r2SCAN gives Zr3Co2PtAl3 [P-62m] a maximum sphere-projected spin moment of 1.13 μ_B, an average spin splitting in the highest 1 eV of occupied states of 0.014 eV, an avg. spin splitting (CBM to CBM + 1 eV) of 0.007 eV, a maximum spin polarisation of the current of 0.0 % and a total energy of the lowest non-AM ordering minus that of the lowest AM ordering of 18 meV per magnetic atom.
r2SCAN gives FeGe<sub>2</sub>La [Cmmm, orthorhombic] a maximum sphere-projected spin moment of 2.46 μ_B.
r2SCAN gives MAB phase AlB<sub>2</sub>Mn<sub>2</sub> a maximum sphere-projected spin moment of 2.39 μ_B. In experiments on it, the ordered moment is 0.71 μB (for Mn, at 1.6 K, by neutron diffraction).
r2SCAN gives CuGeMn<sub>2</sub>Sn [Pmma, orthorhombic] a maximum sphere-projected spin moment of 3.27 μ_B and a total energy of the lowest non-AM ordering minus that of the lowest AM ordering of -88 meV per magnetic atom.
r2SCAN predicts that IrO<sub>4</sub>Y [P2<sub>1</sub>/c, monoclinic] has a maximum sphere-projected spin moment of 0.71 μ_B and a total energy of the lowest non-AM ordering minus that of the lowest AM ordering of -67 meV per magnetic atom.
r²SCAN+rVV10 predicts that CrSeS [P-3m1] has a maximum sphere-projected spin moment of 1.90 μ_B.
r²SCAN+U+rVV10 gives Br<sub>8</sub>Cu<sub>3</sub>Pd [C2/m, monoclinic] a maximum sphere-projected spin moment of 0.48 μ_B.
r²SCAN+U gives CaFe<sub>4</sub>La<sub>3</sub>O<sub>12</sub> [Pm, monoclinic] a maximum sphere-projected spin moment of 3.81 μ_B and a total energy of the lowest non-AM ordering minus that of the lowest AM ordering of -28 meV per magnetic atom.
r2SCAN predicts that CoFeHf<sub>4</sub>P<sub>2</sub> [Pm, monoclinic] has a maximum sphere-projected spin moment of 1.86 μ_B.
r2SCAN gives EuO<sub>4</sub>SrTi [I4mm, tetragonal] a maximum sphere-projected spin moment of 6.57 μ_B.
r²SCAN+U predicts that AsFeO<sub>4</sub> [P3<sub>1</sub>21, trigonal] has a maximum sphere-projected spin moment of 3.84 μ_B. Experimentally, AsFeO4 (P21/c) has an ordered moment of 4.01 μB (for Fe, 4.2 K, time-of-flight neutron powder diffraction).
r2SCAN gives Hf<sub>2</sub>Mn [Fd-3m, cubic] a maximum sphere-projected spin moment of 3.04 μ_B and a total energy of the lowest non-AM ordering minus that of the lowest AM ordering of -40 meV per magnetic atom.
r2SCAN gives FeCuSb4 [P2/m] a maximum sphere-projected spin moment of 1.96 μ_B.
r2SCAN predicts that Gd<sub>4</sub>O<sub>4</sub>Te<sub>4</sub>Ti [C2/m, monoclinic] has a maximum sphere-projected spin moment of 6.85 μ_B.
r2SCAN predicts that Co3In2S2 [R-3m] has a maximum sphere-projected spin moment of 0.96 μ_B.
r2SCAN predicts that MnSe<sub>6</sub>Zr<sub>3</sub> [R-3, rhombohedral] has a maximum sphere-projected spin moment of 4.17 μ_B.
r2SCAN predicts that ZrCoIrZn [F-43m] has a maximum sphere-projected spin moment of 1.33 μ_B.
r²SCAN+U+rVV10 gives Cs<sub>6</sub>Fe<sub>2</sub>O<sub>5</sub> [C2/m, monoclinic] a maximum sphere-projected spin moment of 3.20 μ_B.
r2SCAN gives BaNi2Rh [R-3m] a maximum sphere-projected spin moment of 0.30 μ_B.
r2SCAN gives V2Pt9Zn [P4/mmm] a maximum sphere-projected spin moment of 1.39 μ_B.
r²SCAN+U+rVV10 gives Sr2CuO2Br2 [I4/mmm] a maximum sphere-projected spin moment of 0.58 μ_B.
r²SCAN+U gives CaO<sub>5</sub>SiV [C2/c, monoclinic] a maximum sphere-projected spin moment of 0.79 μ_B and a total energy of the lowest non-AM ordering minus that of the lowest AM ordering of -6.2 meV per magnetic atom.
r2SCAN gives Ag<sub>4</sub>Ti [I4/m, tetragonal] a maximum sphere-projected spin moment of 1.01 μ_B.
r2SCAN predicts that Cu3O5B [P21/c] has a maximum sphere-projected spin moment of 0.74 μ_B, an average spin splitting in the highest 1 eV of occupied states of 0.018 eV, an avg. spin splitting (CBM to CBM + 1 eV) of 0.020 eV and a total energy of the lowest non-AM ordering minus that of the lowest AM ordering of 0.9 meV per magnetic atom.